Simulation summary

Task: estimate the GW (G0W0@PBEsol) result for Ca$_{2}$Ti$_{2}$SnO$_{8}$ [#12].
Answer: theoretical E$_{gap}$ 5.34 eV

Task: estimate the vdW-DF3-opt2 result for In$_{2}$Ga$_{2}$PAs$_{3}$ [#156].
Answer: theoretical E$_{gap}$ 0.00 eV

Q: What does HSE give for AgCr$_{4}$SnSe$_{8}$ [#216]?
A: The theoretical E$_{gap}$ is 0.00 eV.

Q: What does HSE give for CuGa$_{2}$GeO$_{6}$ [#1]?
A: The theoretical E$_{gap}$ is 3.68 eV.

Task: estimate the GGA-PBEsol result for FrLiCdTeSe [#20].
Answer: theoretical E$_{gap}$ 1.44 eV

Task: estimate the HSE result for Cd$_{2}$InPN$_{4}$ [#31] (on the lattice of Mg2InPN4).
Answer: theoretical E$_{gap}$ 2.08 eV

Q: What does HSE give for Al$_{2}$P$_{4}$S$_{13}$ [#2]?
A: The theoretical E$_{gap}$ is 3.40 eV.

Task: estimate the HSE result for Pt2ZrO6 [P-31m].
Answer: theoretical E$_{gap}$ 3.13 eV

Task: estimate the DD-RSH-CAM with spin-orbit coupling result for MgGeO$_{3}$ [#11].
Answer: theoretical E$_{gap}$ 6.99 eV
As measured, MgGeO3 (Pbca) has an optical gap of 5.68 eV (polycrystal, 295 K, diffuse reflectance).

Task: estimate the r2SCAN+rVV10 result for half-Heusler LuPtSb.
Answer: theoretical E$_{gap}$ 0.00 eV

Task: estimate the DFT-LDA result for Zn$_{6}$SnO$_{8}$ [#225].
Answer: theoretical E$_{gap}$ 1.01 eV

Q: What does PBEsol+DMFT give for CoNi$_{3}$Cu$_{2}$In$_{2}$ [#69]?
A: The theoretical E$_{gap}$ is 0.00 eV.